Computed values

At the SG4 level, Sc3Ru2Tl (P4/mmm) (on the lattice of Sc3Ru2Al) (remark: without LO-TO splitting) shows a highest phonon wavenumber at q = 0 (without LO–TO splitting) of 340 cm⁻¹.
At the MACE-MPA-0 (machine-learned potential) level, Hg3S2Se (R3m, rhombohedral) (remark: without LO-TO splitting) shows a highest phonon wavenumber at q = 0 (without LO–TO splitting) of 251 cm⁻¹.
According to r²SCAN, PbGeP2 (I-42d) (on the lattice of CdGeP2) (remark: without LO-TO splitting) has a highest phonon wavenumber at q = 0 (without LO–TO splitting) of 442 cm⁻¹.
At the HSE06+D3 level, Bi2Se2IBr (Pm, monoclinic) (+2.4% uniaxial strain along [001], other dimensions held) (remark: without LO-TO splitting) shows a highest phonon wavenumber at q = 0 (without LO–TO splitting) of 182 cm⁻¹.
At the GGA-PBEsol level, MnAu4Se4 (I-42m, tetragonal) (remark: without LO-TO splitting) shows a highest phonon wavenumber at q = 0 (without LO–TO splitting) of 196 cm⁻¹.
According to r²SCAN, m-hafnium oxide (+1% uniaxial strain along [001]) (remark: without LO-TO splitting) has a highest phonon wavenumber at q = 0 (without LO–TO splitting) of 783 cm⁻¹. As measured, unstrained HfO2 (monoclinic, P21/c) has a highest zone-centre phonon of 774 cm⁻¹ (highest Raman-active mode, Raman spectroscopy).
At the PBEsol+U level, V3CuO8 (P-1, triclinic) (remark: without LO-TO splitting) shows a highest phonon wavenumber at q = 0 (without LO–TO splitting) of 929 cm⁻¹.
At the PBE0 level, BaSr7Ga4Nb4O24 (P-43m) (remark: without LO-TO splitting) shows a highest phonon wavenumber at q = 0 (without LO–TO splitting) of 859 cm⁻¹.
According to r²SCAN+D3(BJ)-ATM, SrZrP2O8 (C2/m) (on the lattice of SrZrAs2O8) (remark: without LO-TO splitting) has a highest phonon wavenumber at q = 0 (without LO–TO splitting) of 1178 cm⁻¹.
At the r²SCAN level, δ-WN (P-6m2) (remark: has imaginary modes; without LO-TO splitting) shows a highest phonon wavenumber at q = 0 (without LO–TO splitting) of 474 cm⁻¹.
At the r²SCAN level, PNO (I212121) (remark: without LO-TO splitting) shows a highest phonon wavenumber at q = 0 (without LO–TO splitting) of 1283 cm⁻¹.
According to r²SCAN+U, Co3Mg2CuO8 (R3m, rhombohedral) (remark: without LO-TO splitting) has a highest phonon wavenumber at q = 0 (without LO–TO splitting) of 718 cm⁻¹.
At the SevenNet-l3i5 (machine-learned potential) level, KNp2Te6 (Immm) (remark: without LO-TO splitting) shows a highest phonon wavenumber at q = 0 (without LO–TO splitting) of 157 cm⁻¹.
According to SevenNet-l3i5+D3(BJ) (machine-learned potential), CdHgSeTe (R3m) (+3% biaxial strain in the (0001) plane) (remark: without LO-TO splitting) has a highest phonon wavenumber at q = 0 (without LO–TO splitting) of 160 cm⁻¹.
According to rVV10, Pt2TiS3Se3 (Cm, monoclinic) (-1.5% biaxial strain in the (001) plane) (remark: without LO-TO splitting) has a highest phonon wavenumber at q = 0 (without LO–TO splitting) of 385 cm⁻¹.
At the GGA-PBEsol level, vanadium diphosphide (C2/m, monoclinic) (remark: without LO-TO splitting) shows a highest phonon wavenumber at q = 0 (without LO–TO splitting) of 462 cm⁻¹.
At the GGA-PBEsol level, Pt3Al (Pm-3m) (-0.75% uniaxial strain along [111]) (remark: without LO-TO splitting) shows a highest phonon wavenumber at q = 0 (without LO–TO splitting) of 227 cm⁻¹.
According to GGA-PBEsol, FePtNi (I4mm) (+2.4% biaxial strain in the (110) plane, other dimensions held) (remark: without LO-TO splitting) has a highest phonon wavenumber at q = 0 (without LO–TO splitting) of 257 cm⁻¹.
At the MACE-MPA-0 (machine-learned potential) level, AuPt6Fe (P4/mmm, tetragonal) (remark: without LO-TO splitting) shows a highest phonon wavenumber at q = 0 (without LO–TO splitting) of 196 cm⁻¹.
According to rev-vdW-DF2, SnGeO2 (P4/nmm, tetragonal) (+1% uniaxial strain along [100]) (remark: without LO-TO splitting) has a highest phonon wavenumber at q = 0 (without LO–TO splitting) of 518 cm⁻¹.
At the PET-OMat-S (machine-learned potential) level, Cd2OTe (I-42d, tetragonal) (-1.5% biaxial strain in the (001) plane) (remark: without LO-TO splitting) shows a highest phonon wavenumber at q = 0 (without LO–TO splitting) of 379 cm⁻¹.
At the r²SCAN level, silver chromium diselenide (R3m, rhombohedral) (remark: without LO-TO splitting) shows a highest phonon wavenumber at q = 0 (without LO–TO splitting) of 285 cm⁻¹. Experimentally, it has a highest zone-centre phonon of 263.7 cm⁻¹ (single crystal, in the basal plane, 14 K, infrared reflectivity).
At the SG4 level, Rb2BaSiSe4 (I-42m) (remark: without LO-TO splitting) shows a highest phonon wavenumber at q = 0 (without LO–TO splitting) of 401 cm⁻¹.
According to r²SCAN, SrLaS2F (P4/nmm) (remark: without LO-TO splitting) has a highest phonon wavenumber at q = 0 (without LO–TO splitting) of 375 cm⁻¹.